First-principles data

We ran HSE on SnP$_{2}$Se$_{6}$ (R3) and found that its calculated bandgap is 1.35 eV.
When 54R-ZnS (R3m) is calculated with HSE, the calculated bandgap is 3.38 eV. As measured, ZnS (β (cubic)) has a band gap of 3.6 eV (direct).
We ran r2SCAN+U+rVV10 on NH$_{4}$CuPO$_{4}$·H$_{2}$O (P2$_{1}$/c) and found that its spontaneous magnetization is 0.050 T.
We ran HSE on FrMgI$_{3}$ (P6$_{3}$/mmc) and found that its ΔE$_{f}$ is -1.48 eV per atom.
We ran r²SCAN on MnCo (Pmm2) and found that its magnetic moment per atom is 1.67 μ_B/atom.
We ran HSE on Mg$_{2}$GaSbN$_{4}$ (Pmn2$_{1}$) and found that its calculated bandgap is 2.70 eV.
When Ti$_{2}$Ga$_{2}$Al (P4/m) is calculated with r²SCAN (remark: metallic, and in good metals electrons carry most of the heat), the B/G ratio is 1.44, the longitudinal sound velocity is 6.41 km/s, the transverse elastic wave velocity v$_{t}$ is 3.85 km/s, the average speed of sound is 4.26 km/s, the Debye temperature θ$_{D}$ is 508 K and the glass limit of κ$_{lat}$ is 1.3 W/(m·K).
When Ag$_{5}$PSe$_{4}$Cl$_{2}$ (Amm2) is calculated with r²SCAN, the NN P–Se separation is 2.23 Å, the NN Ag–Se separation is 2.60 Å and the NN Ag–Cl separation is 2.62 Å.
We ran LDA on Mg$_{5}$Zr$_{3}$ (I4/mmm) and found that its near-Fermi-level density of states (DOS, window half-width ≈ 0.2 eV) is 1.046 states/eV per atom.
When Cu$_{3}$FeS$_{4}$ (103) (I$\bar{4}$2m) is calculated with r²SCAN, the specific surface energy is 0.62 J/m2.
When Co$_{2}$N (Pnnm) (+3.6% shear strain between [010] and [100]) is calculated with HISS (remark: doubtful: it relaxed to a cell whose proportions differ from the given one's by over 8%), the wavenumber of the lowest-lying optical phonon at the Brillouin zone centre (negative if imaginary) is -851.8 cm⁻¹.
When Mo$_{6}$PtGa (Pm$\bar{3}$) is calculated with MS-PBEl, the near-Fermi-level density of states (DOS, window half-width ≈ 0.4 eV) is 0.671 states/eV per atom.
We ran r²SCAN on the (031) surface of LuTiTaO6 (P21/c) and found that its specific surface energy is 1.33 J/m2.
We ran r²SCAN on TiSnO$_{4}$ (I$\bar{4}$m2) (at 600 K) and found that its phonon frequency at which cumulative κ$_{lat}$ reaches 50% of the total is 90 cm⁻¹ and its phonon frequency at which cumulative κ$_{lat}$ reaches 90% of the total is 280 cm⁻¹.
We ran r²SCAN on YAu (Pnma) and found that its Y 4d projected DOS at the Fermi level (states/eV per Y atom) is 1.05 and its Au 5d projected DOS at the Fermi level (states/eV per Au atom) is 0.056.
When Fe3AlN4 (R3m) (-1.2% biaxial strain in the (0001) plane) is calculated with GGA-PBEsol (remark: doubtful), the magnetic moment per atom is 0.00 μ_B/atom.
We ran r²SCAN on Gd$_{2}$SnS$_{5}$ (Pbam) (remark: without LO-TO splitting) and found that its highest phonon wavenumber at q = 0 (without LO–TO splitting) is 341 cm⁻¹.
We ran r2SCAN+U on Sr$_{2}$MnHfO$_{6}$ (C2/m) (remark: without LO-TO splitting) and found that its highest phonon wavenumber at q = 0 (without LO–TO splitting) is 823 cm⁻¹.
When Y$_{2}$GeO$_{5}$ (P2$_{1}$/c) is calculated with r²SCAN, the cell volume per atom is 13.4 Å³ per atom. In experiments on Y2GeO5 (C2/c), the volume is 14.09 Å³/atom (300 K, diffraction).
When TiV$_{5}$Mo$_{6}$ (Immm) is calculated with r²SCAN, the lightness (L*) is 82, the CIE a* is -2, the CIELAB b* is 3 and the CIELAB chroma is 3.
When Li$_{3}$InU$_{3}$Se$_{8}$ (R$\bar{3}$m) is calculated with r²SCAN, the magnetic moment per atom is 0.53 μ_B/atom.
When the (11-20) surface of Sc2InS (R-3m) (3.5 Å film) is calculated with HISS, the electron work function is 3.46 eV.
We ran r2SCAN+rVV10 on RbLiCdS$_{2}$ (I$\bar{4}$m2) and found that its ΔE$_{hull}$ is 0.0 meV atom⁻¹, its atomization energy per atom is 3.23 eV per atom and its density is 3.76 g/cm^3.
We ran SevenNet-l3i5 (machine-learned potential) on ordered Ba$_{0.5}$Sr$_{0.5}$PbO$_{2}$ (P4/mmm) and found that its cell volume per atom is 19.1 Å³ per atom.
When CaZnAl$_{3}$ (I4mm) is calculated with r²SCAN, the ΔE$_{f}$ is -0.32 eV per atom.
We ran r²SCAN on Mg4NbPd5 (P4/mmm) and found that its Nb 4d projected DOS at the Fermi level (states/eV per Nb atom) is 1.27 and its Pd 4d projected DOS at the Fermi level (states/eV per Pd atom) is 0.13.
When ScPd$_{6}$Ga (Cmmm) is calculated with r²SCAN, the bulk modulus B is 163 GPa.
We ran r²SCAN on HfFeIrAl (F$\bar{4}$3m) (at 300 K) and found that its third- to second-order force ratio F$_{3}$/F$_{2}$ in percent at classical thermal displacements is 10, its four-phonon percentage of the total scattering rate of heat-carrying phonons is 4 and its 100 × κ$_{C}$/(κ$_{P}$ + κ$_{C}$) is 0.00.
We ran r²SCAN on Hf4CoAu (P4/mmm) and found that its normalized volume derivative of the magnetic moment, (V/M)(dM/dV) is 1.76 and its B is 136 GPa.
We ran r2SCAN+rVV10 on MnNb$_{2}$Te$_{6}$ (C2/m) and found that its cell volume per atom is 26.7 Å³ per atom.
When conduction electrons in Sc(IO$_{3}$)$_{3}$ (R$\bar{3}$) is calculated with HSE06 + SOC, the maximum PF/τ at 300 K is 12 ×10¹⁰ W/(m K² s), the maximum PF/τ at 600 K is 15 ×10¹⁰ W/(m K² s) and the maximum PF/τ at 900 K is 16 ×10¹⁰ W/(m K² s).
We ran PBEsol+DMFT on CaFeRhP2 (F222) (I-4m2 order) and found that its highest long-lived on-site d-electron moment in the paramagnetic (PM) phase is 0.456 Bohr magnetons, its largest equal-time local magnetic moment of any d shell is 1.760 Bohr magnetons and its mass enhancement factor is 1.374.